At the r²SCAN level, Ti2RuRh (space group Fm-3m, #225) shows a crystallographic density Dx of 8.56 g/cm3, an atomization energy per atom of 6.07 eV/atom and a DOS(EF) of 0.834 per eV per atom. According to GGA-PBEsol, KH (space group Fm-3m) has a relative permittivity εr (electronic contribution, averaged over directions) of 2.846, an orientationally averaged refractive index in the long-wavelength limit of 1.687 and a birefringence Δn (ne − no) of 0.000. Experimentally, it has a refractive index of 1.453 (at 589 nm, 298 K). At the r2SCAN+rVV10 level, ThI2Br2 (space group Imma) shows an average volume per atom of 36.1 A^3/atom. According to r²SCAN, Li3Ni2Cu3 (space group P-62m) has a crystallographic density Dx of 5.45 g/cm3, an atomization energy per atom of 3.20 eV/atom and a DOS(EF) of 0.457 per eV per atom. According to r2SCAN+rVV10, antimony trifluoride (space group Ama2, #40) has a crystallographic density Dx of 4.78 g/cm3, an energy above the convex hull of competing phases of -79 meV per atom and an atomization energy per atom of 3.87 eV/atom. In experiments on it, the density is 4.379 g/cm³ (orthorhombic, 294 K) and the cohesive energy is 3.66 eV per atom (heats of formation). At the PBEsol, harmonic level, CoFeO4 (space group Cmmm, #65) shows a PBEsol frequency of the lowest zone-center optical mode (imaginary given as negative) of 146 cm^-1, an ω_max(Γ) (PBEsol, no NAC) of 766 cm^-1, a min ωph(q) over cell-doubling q (PBEsol, < 0 if imaginary) of 111 cm^-1, a GGA-PBEsol frequency of the leading phonon instability (negative, 0 if absent) of 0 cm^-1, a maximum lattice vibrational frequency at the PBEsol level of 768 cm^-1 and a mean vibrational frequency calculated with the PBEsol functional of 447 cm^-1. According to r²SCAN, AlCr3N4 (space group Pm-3m) has a crystallographic density Dx of 5.64 g/cm3, an energy above the convex hull of competing phases of 69 meV per atom and an atomization energy per atom of 5.14 eV/atom. According to GGA-PBEsol, B11 ZrAg (remark: without LO-TO splitting) has an ω_max(Γ) of 213 cm^-1. According to r²SCAN, KCdP7 (space group P321, #150) has an average volume per atom of 27.5 A^3/atom. According to r²SCAN, rorisite (CaFCl) (space group P4/nmm, #129) (+3% (001) biaxial strain) has an average volume per atom of 17.5 A^3/atom. In the lab, unstrained CaFCl (P4/nmm) shows a volume of 17.23 Å³/atom (diffraction). According to r2SCAN+rVV10, Ba2TaS4 (space group I4/mmm) has a transparency bandwidth above the lowest plasmon energy of 0.85 eV, a bandwidth of hyperbolic dispersion of 0.31 eV, a C* (CIE L*C*h) of 11, a CIE L* of 59, a CIELAB red–green component of -4 and a CIE b* of -10. At the GGA-PBEsol level, OsAl2 (space group I4/mmm, #139) (-1% (110) biaxial strain) shows a bulk modulus K of 215 GPa. At the r2SCAN+rVV10 level, TlLaSe2 (space group P63/mmc, #194) shows a crystallographic density Dx of 6.56 g/cm3, an energy above the convex hull of competing phases of 0 meV per atom and an atomization energy per atom of 4.64 eV/atom. According to r2SCAN+rVV10, RbTlTe (space group P213, #198) has a net spin moment of 0.00 μ_B/atom. According to GGA-PBE, TiAgCuAl (space group P4mm, #99) (remark: doubtful: it includes the strain energy of another functional's geometry) has an enthalpy of formation of -0.14 eV/atom. At the SCAN level, alpha-germanium telluride (-1.6% (0001) biaxial strain) (remark: doubtful: the gap is so narrow that the bands may be inverted) shows a conduction-band effective mass of 0.07 m_e. At the r2SCAN+U level, RbV3O6 (space group P21/c) shows an average volume per atom of 15.2 A^3/atom. According to PET-MAD-S 1.6 (machine-learned potential), ScAlN2 (space group P4/mmm) (+3.6% uniaxial strain along [110], other dimensions held) has a strain energy Es of 14.45 meV per atom and a tension-positive uniaxial stress of 11.91 GPa. According to HSE, grumiplucite (Bi2HgS4) (space group C2/m, #12) has a calculated E_gap of 1.90 eV. In experiments on it, the band gap is 1.41 eV (powder, diffuse reflectance). At the r2SCAN+rVV10 level, cadmium gallium telluride (space group I-42m, #121) shows a static dielectric constant ε0 of 11.9. At the PBE+rVV10L level, a 2D slab of 3R-tantalum disulfide (space group R3m, #160) (3-layer slab) shows a cleavage energy Ecl of 0.33 J/m2. At the r²SCAN level, Er2Si2O7 (space group C2/m) shows an enthalpy of formation of -3.55 eV/atom. At the r²SCAN level, Li4TiO4 (space group Fmm2) shows a calculated direct band gap of 5.24 eV. At the r²SCAN level, HfWC (space group P3m1, #156) shows a lowest ω_opt(Γ) (< 0 if imaginary) of 117.2 cm^-1.